Calculated properties

| Formula | Symmetry | Method | Estimated Ce³⁺ 5d→4f emission energy [eV] |
|---|---|---|---|
| GdNaCs2H4F2 | Imm2 | an estimate of Ce³⁺'s light (PBEsol ΔSCF and a learned potential's force constants, scaled to measurement) | 2.48 |
| N-wollastonite (YSiO2N) | C2/c | an estimate of Ce³⁺'s light (PBEsol ΔSCF and a learned potential's force constants, scaled to measurement) | 3.29 |
| Lu4Al2O9 | P21/c | an estimate of Ce³⁺'s light (r2SCAN+U ΔSCF and a learned potential's force constants, scaled to measurement) | 2.94 |
| CaGeP2O8 | C2/c | an estimate of Ce³⁺'s light (r2SCAN+U ΔSCF and a learned potential's force constants, scaled to measurement) | 3.85 |